{"compound": "Sc3Rh4Ga", "space_group": "R-3m", "method": "r2SCAN", "remark": "metallic, and in good metals electrons carry most of the heat", "B/G": 2.34, "speed of sound (longitudinal) [km/s]": 5.60, "shear-wave speed cs [km/s]": 2.92, "mean sound speed [km/s]": 3.27, "TD [K]": 389, "minimal lattice thermal conductivity (k_min) [W m⁻¹ K⁻¹]": 1.0}
{"compound": "TlCoCl₃", "space_group": "Pbca, orthorhombic", "method": "r²SCAN+U", "B/G": 2.86, "speed of sound (longitudinal) [km/s]": 2.55, "shear-wave speed cs [km/s]": 1.25, "mean sound speed [km/s]": 1.40, "TD [K]": 143, "minimal lattice thermal conductivity (k_min) [W m⁻¹ K⁻¹]": 0.33}
{"compound": "BaAg₂O₂", "space_group": "I4₁/amd, tetragonal", "method": "r2SCAN", "B/G": 3.14, "speed of sound (longitudinal) [km/s]": 3.71, "shear-wave speed cs [km/s]": 1.75, "mean sound speed [km/s]": 1.97, "TD [K]": 222, "minimal lattice thermal conductivity (k_min) [W m⁻¹ K⁻¹]": 0.57}
{"compound": "Y8C5", "space_group": "C2/m", "method": "r2SCAN", "remark": "metallic, and in good metals electrons carry most of the heat", "B/G": 2.18, "speed of sound (longitudinal) [km/s]": 5.17, "shear-wave speed cs [km/s]": 2.76, "mean sound speed [km/s]": 3.08, "TD [K]": 333, "minimal lattice thermal conductivity (k_min) [W m⁻¹ K⁻¹]": 0.78}
{"compound": "C20H16N4O16Pr2", "space_group": "P-1", "method": "r²SCAN+rVV10", "B/G": 2.71, "speed of sound (longitudinal) [km/s]": 4.85, "shear-wave speed cs [km/s]": 2.42, "mean sound speed [km/s]": 2.71, "TD [K]": 375, "minimal lattice thermal conductivity (k_min) [W m⁻¹ K⁻¹]": 1.2}
{"compound": "Y₄CBiSb", "space_group": "Cmcm, orthorhombic", "method": "r²SCAN+rVV10", "remark": "metallic, and in good metals electrons carry most of the heat", "B/G": 2.15, "speed of sound (longitudinal) [km/s]": 4.24, "shear-wave speed cs [km/s]": 2.27, "mean sound speed [km/s]": 2.54, "TD [K]": 256, "minimal lattice thermal conductivity (k_min) [W m⁻¹ K⁻¹]": 0.56}
{"compound": "Li₂TiSiO₅", "space_group": "P4/nmm, tetragonal", "method": "r2SCAN", "B/G": 1.67, "speed of sound (longitudinal) [km/s]": 8.13, "shear-wave speed cs [km/s]": 4.70, "mean sound speed [km/s]": 5.21, "TD [K]": 719, "minimal lattice thermal conductivity (k_min) [W m⁻¹ K⁻¹]": 2.1}
{"compound": "Hf2ZnGa3", "space_group": "Cmmm", "method": "r2SCAN", "remark": "metallic, and in good metals electrons carry most of the heat", "B/G": 1.55, "speed of sound (longitudinal) [km/s]": 4.60, "shear-wave speed cs [km/s]": 2.71, "mean sound speed [km/s]": 3.00, "TD [K]": 348, "minimal lattice thermal conductivity (k_min) [W m⁻¹ K⁻¹]": 0.84}
{"compound": "Mg₃Zn₄Ga₂", "space_group": "C2/m, monoclinic", "method": "r2SCAN", "remark": "metallic, and in good metals electrons carry most of the heat", "B/G": 2.39, "speed of sound (longitudinal) [km/s]": 4.43, "shear-wave speed cs [km/s]": 2.30, "mean sound speed [km/s]": 2.57, "TD [K]": 297, "minimal lattice thermal conductivity (k_min) [W m⁻¹ K⁻¹]": 0.76}
{"compound": "Nb₄Mn₃Ru", "space_group": "Pmmm, orthorhombic", "method": "r2SCAN", "remark": "metallic, and in good metals electrons carry most of the heat", "B/G": 2.31, "speed of sound (longitudinal) [km/s]": 6.43, "shear-wave speed cs [km/s]": 3.37, "mean sound speed [km/s]": 3.77, "TD [K]": 459, "minimal lattice thermal conductivity (k_min) [W m⁻¹ K⁻¹]": 1.2}
{"compound": "LiIn(IO₃)₄", "space_group": "P1̄, triclinic", "method": "r²SCAN+rVV10", "B/G": 1.82, "speed of sound (longitudinal) [km/s]": 3.68, "shear-wave speed cs [km/s]": 2.07, "mean sound speed [km/s]": 2.31, "TD [K]": 280, "minimal lattice thermal conductivity (k_min) [W m⁻¹ K⁻¹]": 0.72}
{"compound": "Ir2NbGa", "space_group": "I4/mmm", "method": "r2SCAN", "remark": "metallic, and in good metals electrons carry most of the heat", "B/G": 2.98, "speed of sound (longitudinal) [km/s]": 5.04, "shear-wave speed cs [km/s]": 2.43, "mean sound speed [km/s]": 2.73, "TD [K]": 329, "minimal lattice thermal conductivity (k_min) [W m⁻¹ K⁻¹]": 0.90}
{"compound": "La₂Ru₅B₄", "space_group": "Fmmm, orthorhombic", "method": "r2SCAN", "remark": "metallic, and in good metals electrons carry most of the heat", "B/G": 2.54, "speed of sound (longitudinal) [km/s]": 5.61, "shear-wave speed cs [km/s]": 2.85, "mean sound speed [km/s]": 3.20, "TD [K]": 391, "minimal lattice thermal conductivity (k_min) [W m⁻¹ K⁻¹]": 1.1, "observed": "Debye temperature = 369 K (Sr2Rh5B4-type orthorhombic, ceramic, calorimetric, heat capacity)"}
{"compound": "Mg₂ZrZn₄", "space_group": "Immm, orthorhombic", "method": "r2SCAN", "remark": "metallic, and in good metals electrons carry most of the heat", "B/G": 1.91, "speed of sound (longitudinal) [km/s]": 4.87, "shear-wave speed cs [km/s]": 2.70, "mean sound speed [km/s]": 3.01, "TD [K]": 346, "minimal lattice thermal conductivity (k_min) [W m⁻¹ K⁻¹]": 0.85}
{"compound": "La₂Zn₄Al₃Sn", "space_group": "P4̄m2, tetragonal", "method": "r2SCAN", "remark": "metallic, and in good metals electrons carry most of the heat", "B/G": 1.89, "speed of sound (longitudinal) [km/s]": 4.61, "shear-wave speed cs [km/s]": 2.57, "mean sound speed [km/s]": 2.86, "TD [K]": 310, "minimal lattice thermal conductivity (k_min) [W m⁻¹ K⁻¹]": 0.72}
{"compound": "Sr₃CaGa₂", "space_group": "Immm, orthorhombic", "method": "r2SCAN", "remark": "metallic, and in good metals electrons carry most of the heat", "B/G": 2.09, "speed of sound (longitudinal) [km/s]": 3.30, "shear-wave speed cs [km/s]": 1.78, "mean sound speed [km/s]": 1.99, "TD [K]": 179, "minimal lattice thermal conductivity (k_min) [W m⁻¹ K⁻¹]": 0.35}
{"compound": "Sc3TiIn4", "space_group": "P4/mmm", "method": "r2SCAN", "remark": "metallic, and in good metals electrons carry most of the heat", "B/G": 1.54, "speed of sound (longitudinal) [km/s]": 4.81, "shear-wave speed cs [km/s]": 2.84, "mean sound speed [km/s]": 3.14, "TD [K]": 337, "minimal lattice thermal conductivity (k_min) [W m⁻¹ K⁻¹]": 0.76}
{"compound": "Ba₅Ga₆H₂", "space_group": "P3̄c1, trigonal", "method": "r2SCAN", "B/G": 1.87, "speed of sound (longitudinal) [km/s]": 3.28, "shear-wave speed cs [km/s]": 1.83, "mean sound speed [km/s]": 2.04, "TD [K]": 197, "minimal lattice thermal conductivity (k_min) [W m⁻¹ K⁻¹]": 0.41}
{"compound": "Nd₄Mg₃Co₂", "space_group": "P2/m, monoclinic", "method": "r2SCAN", "remark": "metallic, and in good metals electrons carry most of the heat", "B/G": 2.06, "speed of sound (longitudinal) [km/s]": 3.51, "shear-wave speed cs [km/s]": 1.90, "mean sound speed [km/s]": 2.12, "TD [K]": 213, "minimal lattice thermal conductivity (k_min) [W m⁻¹ K⁻¹]": 0.46}
{"compound": "Ag₂SnAsSe₄", "space_group": "P1, triclinic", "method": "r2SCAN", "remark": "metallic, and in good metals electrons carry most of the heat", "B/G": 2.17, "speed of sound (longitudinal) [km/s]": 3.05, "shear-wave speed cs [km/s]": 1.63, "mean sound speed [km/s]": 1.82, "TD [K]": 189, "minimal lattice thermal conductivity (k_min) [W m⁻¹ K⁻¹]": 0.43}
{"compound": "WCr₂Si₆", "space_group": "C222, orthorhombic", "method": "r2SCAN", "B/G": 1.30, "speed of sound (longitudinal) [km/s]": 8.05, "shear-wave speed cs [km/s]": 4.96, "mean sound speed [km/s]": 5.47, "TD [K]": 707, "minimal lattice thermal conductivity (k_min) [W m⁻¹ K⁻¹]": 1.9}
{"compound": "ZrPtSi", "space_group": "Pnma", "method": "r2SCAN", "remark": "metallic, and in good metals electrons carry most of the heat", "B/G": 1.81, "speed of sound (longitudinal) [km/s]": 5.66, "shear-wave speed cs [km/s]": 3.19, "mean sound speed [km/s]": 3.55, "TD [K]": 417, "minimal lattice thermal conductivity (k_min) [W m⁻¹ K⁻¹]": 1.0}
{"compound": "YMnSe3", "space_group": "Pnma", "method": "r2SCAN", "remark": "metallic, and in good metals electrons carry most of the heat", "B/G": 2.51, "speed of sound (longitudinal) [km/s]": 4.36, "shear-wave speed cs [km/s]": 2.22, "mean sound speed [km/s]": 2.49, "TD [K]": 267, "minimal lattice thermal conductivity (k_min) [W m⁻¹ K⁻¹]": 0.63}
{"compound": "SrN2", "space_group": "C2/c", "method": "r2SCAN", "remark": "metallic, and in good metals electrons carry most of the heat", "B/G": 1.76, "speed of sound (longitudinal) [km/s]": 5.32, "shear-wave speed cs [km/s]": 3.02, "mean sound speed [km/s]": 3.36, "TD [K]": 402, "minimal lattice thermal conductivity (k_min) [W m⁻¹ K⁻¹]": 1.0}